Computed values

Crystal  Space group  Case  Method  Remark  Result  measured
Al1 N1  -  S–vacancy defect pair (S_N–V_Al)  r²SCAN  S_N–v_Al can rearrange into a lower defect; v_Al can rearrange into a lower defect  pairing energy (S_N• + V_Al× ⇌ (S_N–V_Al)•, > 0 is attractive) 2.07 eV; pairing energy (S_N• + V_Al′ ⇌ (S_N–V_Al)×, > 0 is attractive) 2.50 eV; pairing energy (S_N• + V_Al′′ ⇌ (S_N–V_Al)′, > 0 is attractive) 2.94 eV; pairing energy (S_N• + V_Al′′′ ⇌ (S_N–V_Al)′′, > 0 is attractive) 3.35 eV  -
Eu1 I4 Sn1  #10  -  r2SCAN+rVV10  -  5p-projected electron count per I site in the occupied bands 5.2; barycentre of the filled part of the I 5p band referenced to the valence band edge Ev -3.78 eV  -
In4Al3P6Sb  Cm  -  r²SCAN  -  enthalpy of formation -0.47 eV per atom  -
Li1 Nb1 O2  #194  (10-10)-plane biaxial strain: +1%  PET-OMat-S+D3(BJ) (machine-learned potential)  -  elastic strain energy 2.089 meV/atom; avg. in-plane stress (+ = tension) 3.448 GPa  -
Mn1 O6 Sn1 Sr2  #225  119Sn Mössbauer spectrum  r²SCAN  -  Sn isomer shift relative to CaSnO3 or SnO2 -0.05 mm/s; quadrupolar splitting for Sn 0.00 mm/s; zz component of the Sn electric-field-gradient tensor in its principal axis system 0.015 ×10²¹ V/m²; EFG asymmetry parameter η at the Sn site 0.00  -
Ba1 Ga2 Pd3  #191  -  r²SCAN  -  11 component of the elastic stiffness tensor in Voigt notation 148 GPa; 12 component of the elastic stiffness tensor in Voigt notation 61.5 GPa; 13 component of the elastic stiffness tensor in Voigt notation 79.7 GPa; 33 component of the elastic stiffness tensor in Voigt notation 190 GPa; 44 component of the elastic stiffness tensor in Voigt notation 42.3 GPa  -
amorphous Ge40Sb26Se20Te14  -  -  r2SCAN with HSE06's shift  a learned potential made the glass; this method failed a lab check: Tauc gap, between like materials  calculated Tauc band gap 0.440 eV  -
La7Pd3  P63mc  -  r²SCAN  -  frequency of the highest phonon mode 125 cm-1; average phonon frequency ⟨ω⟩ 76 cm-1; Debye temperature ΘD based on the mean phonon frequency ⟨ω⟩ 145 K; width of the widest forbidden frequency range between phonon bands 0 cm-1; zero-point energy (ZPE) 14.1 meV/atom; specific heat at constant volume at 298 K 0.191 J g⁻¹ K⁻¹  Debye temperature 159 K (hexagonal Th7Fe3-type, calorimetric, heat capacity)
Nb6 Ta2 W1  #2  -  r²SCAN  -  enthalpy of formation -0.01 eV per atom  -
Cu1 Lu1 S3 Sr1  #63  -  r²SCAN  -  effective electron mass in the a direction 0.35 m0; electron m* (∥ b) 0.82 m0; electron effective mass along [001] 0.96 m0  -
tetragonal ZnF2(110)/monoclinic TaON(11-1) junction  -  -  r2SCAN+rVV10 with HSE06 band edges  -  band offset VBM(film) − VBM(substrate) -2.48 eV; band offset CBM(film) − CBM(substrate) 0.597 eV  -
non-crystalline Si0.94Al0.06O0.178N1.194  -  -  r2SCAN+rVV10  a learned potential made the glass  mass density ρm 2.977 g/cc; Young modulus 227.059 GPa; average number of nearest neighbors per cation 4.024; mean nearest-neighbour bond distance 1.738 angstrom; energy of formation ΔEf -1.292 eV per atom  -